When TaO$_2$I (space group Cmcm, no. 63) is calculated with r2SCAN+rVV10, the static dielectric constant κ is 60. When Tl$_2$Ac$_2$CdSe$_5$ (space group P3m1, no. 156) is calculated with r2SCAN meta-GGA, the static dielectric constant κ is 18. When Mg4TeSe3 (space group Cm) is calculated with GGA-PBEsol, the static dielectric constant κ is 8. We ran r2SCAN+rVV10 on KScCl$_4$ (space group Cmcm, no. 63) and found that its static dielectric constant κ is 11. When BiAsO$_3$ (space group P2$_1$/c, no. 14) is calculated with HSE06+D3, the static dielectric constant κ is 48. When corundum-type In$_2$O$_3$ (space group R$\bar{3}$c, no. 167) (+1.2% (0001) biaxial strain) is calculated with GGA-PBE (remark: doubtful), the static dielectric constant κ is 15. We ran r2SCAN+rVV10 on CsBi$_2$ClF$_6$ (space group Imm2, no. 44) and found that its static dielectric constant κ is 14. Measurements on MgTa2O6 (P42/mnm) find a static permittivity of 30.5 (powder, microwave dielectric measurement). We ran r2SCAN meta-GGA on MgTa$_2$O$_6$ (space group P4$_2$/mnm, no. 136) and found that its static dielectric constant κ is 31. When CuAlBr$_4$ (space group P$\bar{4}$2c, no. 112) is calculated with r2SCAN meta-GGA, the static dielectric constant κ is 5. In the lab, unstrained Lu2O3 (cubic, Ia-3) shows a static permittivity of 12.5 (bulk value). We ran GGA-PBEsol on A-type Lu$_2$O$_3$ (space group P$\bar{3}$m1, no. 164) (at the lattice parameters of Y$_2$O$_3$) and found that its static dielectric constant κ is 32. When BaLaCuS3 (space group Cmcm) is calculated with r2SCAN meta-GGA, the static dielectric constant κ is 14. When Ba$_2$PCl (space group R$\bar{3}$m, no. 166) (+0.8% uniaxial deformation along [11$\bar{2}$0]) is calculated with GGA-PBEsol (remark: doubtful), the static dielectric constant κ is 17.